{"formula": "orthorhombic gadolinium oxide", "sg": "Pnma, no. 62", "xc": "r²SCAN", "remark": "without LO-TO splitting", "ω_max(Γ) [1/cm]": 589, "experimental value": "Gd2O3 (Ia-3): highest zone-centre phonon = 569 cm⁻¹ (powder, Raman)"}
{"formula": "zinc blende aluminum antimonide", "case": "Sn_Sb", "xc": "HSE", "remark": "further charges may be stable", "spectral width of the emission at T = 300 K (e⁻ capture, initial q = 0) [eV]": 0.26}
{"formula": "rhombohedral La-Mg-Zn compound LaMgZn17", "sg": "R3m, no. 160", "xc": "r²SCAN", "plasma frequency [eV]": 3.92, "rms electron group velocity at E_F [×10⁵ m/s]": 6.58, "figure of merit ρ_0λ [×10⁻¹⁶ Ω m²]": 22.3, "lowest plasma frequency ω_p [eV]": 3.63, "largest principal plasma frequency [eV]": 4.06, "ρλ product along the best axis [×10⁻¹⁶ Ω m²]": 20.9}
{"formula": "YZrCu2Ge2", "sg": "P-6m2", "xc": "HSE", "lowest optical phonon frequency at Γ (imaginary shown as negative) [1/cm]": 103.5}
{"formula": "orthorhombic LaPd5Ge2 (lanthanum palladium germanide)", "sg": "Immm, no. 71", "xc": "r²SCAN", "maximum ρλ over the transport axes [×10⁻¹⁶ Ω m²]": 25.2}
{"formula": "orthorhombic Pd14CuSi (palladium copper silicide)", "sg": "Amm2, no. 38", "xc": "r²SCAN", "average Bader volume of Pd [Å3]": 15.2, "average Bader volume of Cu [Å3]": 10.8, "average Bader volume of Si [Å3]": 10.8}
{"formula": "orthorhombic La-Sc-In compound La5ScIn6", "sg": "Immm, no. 71", "xc": "r²SCAN", "plasma frequency [eV]": 2.58, "rms electron group velocity at E_F [×10⁵ m/s]": 3.93, "figure of merit ρ_0λ [×10⁻¹⁶ Ω m²]": 33.7, "lowest plasma frequency ω_p [eV]": 2.21, "largest principal plasma frequency [eV]": 2.99, "ρλ product along the best axis [×10⁻¹⁶ Ω m²]": 25.5}
{"formula": "tetragonal Ca2ScIr4Ge3 (calcium scandium iridium germanide)", "sg": "P-4m2, no. 115", "xc": "r²SCAN", "DOS(E_F) [per eV per atom]": 0.39}
{"formula": "trigonal GeW18O38", "sg": "P3, no. 143", "xc": "r2SCAN+U", "crystal density [g/cc]": 10.64}
{"formula": "monoclinic MnSnSe4 (manganese tin selenide)", "sg": "P2/m, no. 10", "case": "freestanding sheet, 1-layer", "xc": "PBEsol+DMFT", "largest screened d-shell local moment in the paramagnetic phase [μ_B]": 3.216, "maximum short-time (τ = 0) d-shell moment [μ_B]": 3.439}
{"formula": "Ge2Sb2Te5(0001) covered by Bi2Ti4O11(100)", "xc": "r2SCAN+rVV10", "interface separation energy [J/m2]": 0.18, "minimum atom–atom distance between film and substrate [angstrom]": 3.11, "interface dipole potential step ΔV [eV]": 0.07}
{"formula": "triclinic AuGe12Si16P3", "sg": "P1, no. 1", "xc": "r2SCAN shifted to the HSE06 gap", "theoretical offset of the absorption onset above the band gap [eV]": 0.41, "optical absorption edge at 10 μm⁻¹ (direct transitions only) [eV]": 1.81, "α_dir(589 nm) [per μm]": 18, "photovoltaic efficiency limit of a 0.5 μm film from direct optical transitions [%]": 10.0}
{"formula": "ordered inverse spinel manganese orthotitanate", "xc": "r2SCAN+U", "Ti atomic magnetic moment μ(Ti) [μ_B]": -0.04}
{"formula": "rhombohedral CaB2GeO6", "sg": "R-3, no. 148", "xc": "vdW-DF2", "lowest optical phonon frequency at Γ (imaginary shown as negative) [1/cm]": 180.4}
{"formula": "cubic Lu2Ta2O7 (lutetium tantalum oxide)", "sg": "Fd-3m, no. 227", "xc": "r²SCAN", "remark": "has imaginary modes; may be too low, without LO-TO splitting", "maximum phonon frequency [1/cm]": 724}
{"formula": "monoclinic Pt2RhS6 (platinum rhodium sulfide)", "sg": "C2/m, no. 12", "xc": "r2SCAN+rVV10", "CIELAB lightness L*": 68, "redness (a*)": 2, "CIE b*": -4, "chroma C*": 5}